r²SCAN predicts that Sc4Ru2CuZn (R-3m) has an average Bader volume per Sc atom of 10.8 Å^3, an average Bader volume per Ru atom of 26.7 Å^3, an average Bader volume per Cu atom of 19.1 Å^3 and an average Bader volume per Zn atom of 19.2 Å^3.

HSE predicts that barium pyrovanadate (C2/m) has a calculated Eg (direct) of 5.00 eV and a calculated band gap with SOC of 4.88 eV. In experiments on Ba2V2O7 (P-1), the band gap is 3.09 eV (powder, UV-visible absorption edge).

r2SCAN+rVV10 gives rubidium hexabromouranate(V) (R-3) a rubidium phonon band centre of 44 1/cm, a uranium phonon band centre of 118 1/cm and a bromine phonon band centre of 98 1/cm.

LDA gives BiTeS2 (C2) a K0 of 25 GPa.

HSE06 + SOC predicts that electron carriers in ZrTi2Ni9 (R-3m) has a Seebeck coefficient at 900 K and a carrier concentration of 1e+18 cm⁻³ of 16 uV/K, a Seebeck coefficient at 900 K and a carrier concentration of 1e+19 cm⁻³ of 16 uV/K, a Seebeck coefficient at 900 K and a carrier concentration of 1e+20 cm⁻³ of 15 uV/K and a Seebeck coefficient at 900 K and a carrier concentration of 1e+21 cm⁻³ of 8 uV/K.

rVV10 gives ordered In0.5Ga0.5S (R3m) a ΔHf of -0.66 eV/atom.

r²SCAN predicts that Ba2Pd6As3 (P-62m) has a calculated density of 8.28 g/cm3.

GGA-PBEsol predicts that YAuAgIn (F-43m) has a C44 of 45.39 GPa, a Poisson's ratio (Hill) of 0.371, a longitudinal sound velocity vl (polycrystalline) of 3.619 km/s, an aggregate shear-wave velocity VS of 1.636 km/s and a Debye temperature from elastic constants of 201.3 K.

r2SCAN with HSE06 band edges predicts that Cu at an interstitial site (Cu(i)) in rutile zinc fluoride has a number of unpaired spins in charge state +3 of 2, a number of unpaired spins in charge state +2 of 1, a number of unpaired spins in charge state +1 of 0.00, a number of unpaired spins in charge state 0 of 1 and a number of unpaired spins in charge state -1 of 0.00.

r2SCAN+rVV10 predicts that Cs2RhCl6 (Fm-3m) has a volume of 28.6 Å3/atom.

r²SCAN gives Nb8Pd (Fmmm) a K0 of 182 GPa.

r2SCAN+rVV10 gives C2H2BrN3Zn (P2_1/c) an average Bader volume per Zn atom of 12.4 Å^3, an average Bader volume per C atom of 8.8 Å^3, an average Bader volume per N atom of 13.6 Å^3, an average Bader volume per H atom of 6.1 Å^3 and an average Bader volume per Br atom of 43.1 Å^3.